Formula & Symmetry & Case & Theory & Result & measured \\
\hline
ZrCd$_2$Tl & P4/mmm & - & DFT (r2SCAN) & density 9.96 g/cm³; energy of cohesion 2.63 eV atom⁻¹; density of states at the Fermi energy 0.38 per eV per atom & - \\
BN & P-6m2 & - & rev-vdW-DF2 & G$_H$ 95.07 GPa; Hill-averaged Young's modulus 232.0 GPa; single-crystal elastic constant C11 881.7 GPa; single-crystal elastic constant C12 199.5 GPa; single-crystal elastic constant C13 -0.47 GPa & BN (hexagonal, P63/mmc): Young's modulus = 35 GPa (ceramic, hot-pressed, perpendicular direction); BN (zincblende, F-43m): shear modulus = 399 GPa (single crystal, Brillouin scattering) \\
C$_2$H$_5$SBr & P2$_1$ & - & r2SCAN+D4 & density 2.08 g/cm³; energy above the convex hull of competing phases 69 meV/atom & - \\
magnesium diiodide (MgI$_2$) & R$\bar{3}$m & - & r2SCAN+rVV10 & density 4.48 g/cm³; energy above the convex hull of competing phases -654 meV/atom; energy of cohesion 2.80 eV atom⁻¹ & MgI2 (P-3m1): cohesive energy = 2.52 eV per atom (heats of formation); MgI2 (hexagonal, P-3m1): density = 4.43 g/cm³ \\
Sc$_2$PtAu & P4/mmm & wavelength: 633, thickness: 10 & DFT-PBEsol & lowest plasma energy ħω_p over all polarisations 6.26 eV; ratio of the second-largest to the largest principal plasma energy 1; reflectance R at λ = 633 nm 55 %; plasmonic FOM (−Re ε/Im ε) at 633 nm 0.76; lightness in CIE L*a*b* colour space 68; CIELAB a* 12 & - \\
KY2CuS4 & Cmcm & - & r2SCAN+rVV10 & formation enthalpy -1.95 eV atom⁻¹ & - \\
titanous chloride (TiCl$_3$) & Cmcm & - & DFT-PBE & net magnetic moment μ 0.00 μB per atom & - \\
cubic boron monoarsenide & - & [001], [110] shear strain component = +3.38% & GFN1-xTB (tight binding) & calculated energy gap 1.08 eV & unstrained BAs (zincblende, F-43m): band gap = 1.82 eV \\
(NS$_2$F$_4$)(BrF$_2$) & P1 & - & rev-vdW-DF2 & net magnetic moment μ 0.00 μB per atom & - \\
Co$_3$V$_3$O$_8$ & R$\bar{3}$m & - & DFT (r2SCAN) & density 5.25 g/cm³ & - \\
Sr2CdN2 & I4/mmm & no spin & DFT (r2SCAN) & formation enthalpy -0.54 eV atom⁻¹ & - \\
half-Heusler HfPtGe & F$\bar{4}$3m & (110)-plane biaxial strain: -1% & DFT-PBEsol & density 13.12 g/cm³; avg. NN distance r$_{NN}$ 2.626 Å; smallest first-neighbour distance of hafnium 2.630 Å; longest Hf bond length in the first coordination shell 2.644 Å; (110) out-of-plane strain 0.880 % & - \\
ordered In$_{0.5}$Ga$_{0.5}$P & P3m1 & constrained to the InGaAs$_2$ lattice & MACE-MPA-0 (machine-learned potential) & lowest optical phonon frequency at Γ (imaginary shown as negative) 72.54 cm^-1 & - \\
tetragonal thallium indium telluride & - & - & DFT (r2SCAN) & calculated energy gap 0.92 eV & band gap = 0.86 eV (indirect) \\
sodium metaborate (NaBO$_2$) & P2$_1$/c & - & DFT-PBEsol & dominant Raman peak position (shifts > 50 cm⁻¹) 1492 cm^-1; dS/dΩ of the strongest Raman line with ω > 50 cm⁻¹ 30.3 10⁻⁹ per cm and steradian; total Raman scattering efficiency above 50 cm⁻¹ (excluding LO modes) 91.6 10⁻⁹ per cm and steradian; area fraction of the strongest peak in the Raman spectrum 33 %; highest Γ-point phonon frequency without LO–TO splitting 1492 cm^-1 & - \\
Cs$_2$Sb$_2$O$_5$ & P4/nmm & - & hybrid DFT (HSE06) & calculated direct band gap 3.56 eV & - \\